a hexagonal LaCu$_2$(10$\bar{1}$1)/cubic CsF(100) junction was studied in r²SCAN+rVV10 (remark: this method failed a lab check: work of separation), where its work of separation equals 0.560 J/m2.
Experimentally, ZnAs (Pbca) has a thermal conductivity of 2 W/(m K) (295 K, total conductivity measured at 2-400 K). CdSb-type ZnAs was studied in HSE06, where its a-axis lattice thermal conductivity at 300 K (BTE, HSE06) equals 2.86 W/(m K), its lattice thermal conductivity along the b axis at 300 K from the Boltzmann transport equation with HSE06 equals 3.28 W/(m K), its c-axis κ$_l$ at T = 300 K obtained by solving the BTE at the HSE06 level equals 3.45 W/(m K), its Λ at κ$_{cum}$/κ$_L$ = 0.5 (HSE06 phonon BTE, 300 K) equals 82.4 nm, its HSE06-BTE average κ$_{lat}$ at 300 K with no isotope scattering equals 3.21 W/(m K) and its four-phonon scattering fraction for heat-carrying phonons at 300 K (BTE, HSE06) equals 9.2 %.